[HSE06] Na2CdGe2Se6 (Cc): theoretical band gap = 2.45 eV
[PBEsol] calcium nickel arsenide (Ca2Ni12As7) (P-6): square root of the mean-square Fermi velocity = 0.21 ×10⁶ m/s, ħω_ln = 14 meV, root-mean-square phonon energy ħω_2 weighted by electron–phonon coupling = 18 meV, Eliashberg function moment 2∫ω α²F(ω) dω = 140 meV², λ-weighted median phonon energy = 14 meV, energy of the highest-frequency phonon mode = 38 meV
[r²SCAN] intermetallic Ca2AgIn5 (Cmcm): unscreened free-electron (Drude) plasma energy = 3.58 eV, lowest principal unscreened plasma frequency = 2.41 eV, lowest plasmon energy ħω_pl = 10.81 eV, plasmonic figure of merit −ε′/ε″ at 633 nm = 0.36, solar absorptance of an opaque sample = 35 %, daylight transmittance of a 10 nm film = 17 %
[r²SCAN+U] potassium cobalt fluoride (K2CoF4) (C2/m): K/G = 2.21, longitudinal sound velocity = 5.10 km/s, transverse sound velocity = 2.71 km/s, vm = 3.03 km/s, TD = 362 K, minimum lattice thermal conductivity κ_min = 0.95 W m-1 K-1
[HSE06] BaPbCu2F8 (I422): maximum absolute site-projected moment within Cu spheres = 0.81 μ_B
[r²SCAN] V4ZnInC2 (P-6m2): theoretical band gap = 0.00 eV
[r²SCAN] LaIrO3 (Pnma), at 300 K: lattice contribution to the thermal conductivity parallel to a = 7.5 W m-1 K-1, phonon thermal conductivity along b = 6.0 W m-1 K-1, κL along c = 6.5 W m-1 K-1
[r²SCAN+U] barium cerium oxide (Ba3Ce2O6) (C2/m): 5p orbital population per Ba atom (occupied states) = 5.8, band center ε_5p − E_VBM of occupied Ba states = -14.09 eV, 5d orbital population per Ce atom (occupied states) = 1.5, band center ε_5d − E_VBM of occupied Ce states = -4.61 eV, 4f orbital population per Ce atom (occupied states) = 1.1, band center ε_4f − E_VBM of occupied Ce states = -1.01 eV
[HSE06+D3] C4H10N2O2 (Pnma), (100) in-plane biaxial strain of -0.8%: theoretical band gap = 6.18 eV
[r²SCAN] AlB2-type MgB2 (P6/mmm): αa (300 K) = 6.5 ppm/°C, coefficient of linear thermal expansion (CLTE) parallel to b at 300 K = 6.5 ppm/°C, c-axis CTE at 300 K = 13.4 ppm/°C; vs expt.: linear thermal expansion coefficient 5.4 10⁻⁶/K (in the basal plane, 250 K, neutron powder diffraction), linear thermal expansion coefficient 11.4 10⁻⁶/K (along c, 250 K, neutron powder diffraction)
[r²SCAN] intermetallic SrAu4 (I4/mmm): average interband contribution to Im(ε) in the 800–2500 nm range = 28
[HSE06 + spin-orbit coupling] olivine-type LiMgO4P, free holes: Seebeck coefficient at 600 K and a carrier concentration of 1e+18 cm⁻³ = 750 μV/K, Seebeck coefficient at 600 K and a carrier concentration of 1e+19 cm⁻³ = 552 μV/K, Seebeck coefficient at 600 K and a carrier concentration of 1e+20 cm⁻³ = 356 μV/K, Seebeck coefficient at 600 K and a carrier concentration of 1e+21 cm⁻³ = 177 μV/K
[r²SCAN+rVV10] C3Cl4S2 (P2_1/c): density-of-states mass of conduction electrons = 4.7 m_e, effective density of states in the conduction band at 300 K = 2.6e+20 cm^-3, gap to the next-higher conduction band = 0.00 eV, hole mass = 4.2 m_e, density-of-states mass md* for holes = 9.2 m_e, valence-band effective DOS at 300 K = 7e+20 cm^-3
[r²SCAN] K2N4PTa (I-4): principal EFG component Vzz at the N site = 2.55 ×10²¹ V/m², (Vxx − Vyy)/Vzz at the N site = 0.27, magnitude of CQ(N) = 1.26 MHz, maximum nitrogen nuclear quadrupole resonance (NQR) frequency = 1.03 MHz
[PET-MAD-S 1.6 (machine-learned potential)] calcium scandium zirconium oxide (CaSc2ZrO6) (R3), under 7.5 GPa: mean atomic volume = 11.9 Å³ per atom
[r²SCAN+rVV10] C20H20Br4O8 (P-1): 4p orbital population per Br atom (occupied states) = 5.1, band center ε_4p − E_VBM of occupied Br states = -1.88 eV
[r²SCAN+rVV10 with HSE06 band edges] LaPS4 (I4_1/acd), F_S defect, 32g site at (0.1, 0.11, 0.0) (remark: further charges may be stable): zero-phonon transition energy for electron capture by the q = 0 defect = 1.80 eV, Franck-Condon shift dFC for capture of an electron by a center of charge 0 = 0.89 eV, mean phonon energy of the q → q − 1 electron-capture transition with q = 0 = 38 meV, lower-bound Huang-Rhys factor for capture of an electron by the defect with charge 0 = 23.3, classical barrier for electron capture by multiphonon emission at a center of charge 0 = 0.23 eV, luminescence band maximum for radiative capture of an electron by the defect with charge 0 = 0.91 eV
[r²SCAN] AsCoS (P2_13): 3p orbital population per S atom (occupied states) = 4.4, band center ε_3p − E_VBM of occupied S states = -4.19 eV
[HSE06+D3(BJ)] NiSe2 (P-3m1): softest optical mode frequency at q = 0 (negative if unstable) = 141.3 cm⁻¹
[r²SCAN] CaMg4Pd5 (P4/mmm) (remark: metallic, and in good metals electrons carry most of the heat): K/G = 4.16, longitudinal sound velocity = 4.27 km/s, transverse sound velocity = 1.82 km/s, vm = 2.06 km/s, TD = 240 K, minimum lattice thermal conductivity κ_min = 0.67 W m-1 K-1
[r²SCAN] Sr2ScAuO6 (Fm-3m), on the lattice of Ba2ScAuO6: theoretical band gap = 1.78 eV
[HSE06] amorphous Zr2Al2O7, Si_Al defect, mean across sites (remark: this method failed its lab check; a learned potential made the glass; the carrier often lies away from the defect): ε(0/+1) − Ev = 4.51 eV, Ec − ε(0/+1) = 0.76 eV, ε(-1/0) − Ev = 4.70 eV, Ec − ε(-1/0) = 0.58 eV, ε(-1/+1) − Ev = 4.60 eV, Ec − ε(-1/+1) = 0.67 eV
[r²SCAN+rVV10] AuPS2 (Cm): mean Bader effective charge QB of Au = 0.18 e, mean Bader effective charge QB of P = 1.15 e, mean Bader effective charge QB of S = -0.67 e
[r²SCAN] Mn3InC (Pm-3m): volumetric expansion from zero-point vibrations relative to the static lattice = 0.65 % of volume, equilibrium volume at 300 K = 13.80 Å³ per atom, density at 300 K = 7.02 g/cm^3, B_static = 113 GPa, bulk modulus B at 0 K = 110 GPa, bulk modulus B at 300 K = 108 GPa
[SevenNet-0 (machine-learned potential)] EuFSbZn (P4/nmm), +0.75% shear deformation between [001] and [100]: strain energy = 0.049 meV atom⁻¹, shear stress = 0.096 GPa
[r²SCAN] HgO6TeV (C2/c): bandgap pressure coefficient αP = -14.2 meV/GPa, theoretical slope of Eg versus the natural logarithm of volume = 0.69 eV, theoretical direct-gap volume deformation potential aV = 0.75 eV, d ln μ/d ln V of the magnetic moment μ = 0.12, incompressibility K = 48.4 GPa
[HSE06] Ag2SiTe4Zn (I-4): theoretical smallest direct band-gap energy Eg,dir = 1.56 eV, theoretical Eg (with SOC) = 1.35 eV, theoretical smallest direct gap including spin–orbit coupling (SOC) = 1.35 eV
[mBEEF] C5PbSi4 (I-4m2): electron band mass = 0.32 m_e
[r²SCAN] intermetallic Pd3Cu12Au (P4/mmm): ε″ (interband, 0.5 eV) = 34, ε″ (interband, 0.75 eV) = 32, ε″ (interband, 1 eV) = 33, ε″ (interband, 1.25 eV) = 24, ε″ (interband, 1.5 eV) = 20, ε″ (interband, 2 eV) = 14
[r²SCAN] AgPPtS2 (Cmc2_1): electron–LO-phonon coupling constant αe = 0.164, electron polaron binding energy = 4.2 meV, electron-polaron mass m_pol = 0.28 m_e, Frohlich coupling strength for holes = 0.233, polaron binding energy Ep (holes) = 6.1 meV, polaron mass for holes = 0.54 m_e
[r²SCAN+U+rVV10] silver cobalt manganese oxide (Ag3Co3MnO8) (P2/m): area-normalized exfoliation energy = 27.0 meV Å⁻²
[AMSET without the carriers' screening of phonons (r²SCAN's bands fitted to HSE06's, with spin-orbit coupling)] AsSbTe3 (R3m), temperature: 600, bands: hse06, carriers: holes, doping: 19: polar optical phonon scattering rate of holes in the pure crystal at 600 K = 42.0 per ps, S (AMSET, p = 10¹⁹ cm⁻³, T = 600 K) = 221 μV/K